{"compound": "orthorhombic I", "method": "DFT-LDA", "average volume per atom [Å³ per atom]": 36.2, "observed": "volume 42.63 Å³/atom (diffraction)"}
{"compound": "TiRuPtAl", "space_group": "P4mm", "method": "DFT-LDA", "calculated bandgap energy [eV]": 0.00}
{"compound": "PtSe2/HfS2 vdW heterojunction", "method": "r2SCAN+rVV10 with HSE06 band edges", "conduction band lineup (PtSe2 measured from HfS2) [eV]": 0.718}
{"compound": "HoBe3As3", "space_group": "R-3", "method": "r2SCAN meta-GGA", "energy spacing of the two uppermost valence bands [eV]": 0.00}